Computed values

Within HSE, Sr2CuGe2O7 in P-42_1m is found to have a computed smallest valence-to-conduction band separation at the same k-point of 3.81 eV.

Within HSE, Ni3Se4O10Cl2 in C2/m is found to have a computed smallest valence-to-conduction band separation at the same k-point of 4.75 eV.

RbSrLaBr6 in P-31c was studied in HSE, where its computed smallest valence-to-conduction band separation at the same k-point equals 5.79 eV, its computed E_g^SOC equals 5.62 eV and its computed SOC-corrected minimum direct gap equals 5.71 eV.

Within HSE, FeP4 in C2221 is found to have a computed smallest valence-to-conduction band separation at the same k-point of 2.18 eV and a computed E_g^SOC of 1.83 eV. When FeP4 (monoclinic, P21/c) is measured, the band gap is 0.32 eV (300 K, thermal gap, twice the resistivity activation energy, resistivity vs temperature).

CaMg2N2 in P-3m1 was studied in HSE, where its computed smallest valence-to-conduction band separation at the same k-point equals 3.27 eV, its theoretical density equals 2.97 g cm⁻³ and its E_hull (compound itself excluded from the hull) equals -46 meV atom⁻¹. In experiments on it, the band gap is 3.25 eV (powder, optical reflectance).

GdIBr in R3m was studied in HSE, where its computed smallest valence-to-conduction band separation at the same k-point equals 1.49 eV.

Sr5Ta4O15 in P-3m1 was studied in HSE, where its computed smallest valence-to-conduction band separation at the same k-point equals 4.52 eV, its computed E_g^SOC equals 4.39 eV and its computed SOC-corrected minimum direct gap equals 4.42 eV. In the lab, it shows a band gap of 4.75 eV (hexagonal, powder) and a band gap of 4.51 eV (powder, optical absorption).

RbNaSn2Br6 in R3 was studied in HSE, where its computed smallest valence-to-conduction band separation at the same k-point equals 2.34 eV, its computed E_g^SOC equals 2.02 eV and its computed SOC-corrected minimum direct gap equals 2.06 eV.

Within r2SCAN+rVV10, C15H17ClN2O in P-1 is found to have a computed smallest valence-to-conduction band separation at the same k-point of 1.74 eV.

TlNdTe2 in R-3m was studied in HSE (remark: 4f levels left out), where its computed smallest valence-to-conduction band separation at the same k-point equals 1.80 eV and its computed E_g^SOC equals 0.82 eV.

Within r2SCANh, YMoO3 in Pnma is found to have a computed smallest valence-to-conduction band separation at the same k-point of 2.53 eV, a computed E_g^SOC of 2.53 eV and a theoretical density of 6.38 g cm⁻³.

CsSr2AtO6 in R3 was studied in HSE, where its computed smallest valence-to-conduction band separation at the same k-point equals 2.90 eV, its computed E_g^SOC equals 2.89 eV and its computed SOC-corrected minimum direct gap equals 2.95 eV.

ullmannite-type IrSbSe was studied in HSE, where its computed smallest valence-to-conduction band separation at the same k-point equals 2.07 eV.

orthorhombic CsPbBr3 was studied in HSE, where its computed smallest valence-to-conduction band separation at the same k-point equals 2.73 eV.

Within HSE, BaGa2Si2O8 in C2/c is found to have a computed smallest valence-to-conduction band separation at the same k-point of 6.01 eV and a computed E_g^SOC of 6.00 eV.

Within r2SCAN+rVV10, PdC8O2N2H10I2 in P-1 is found to have a computed smallest valence-to-conduction band separation at the same k-point of 2.78 eV and a computed E_g^SOC of 2.45 eV.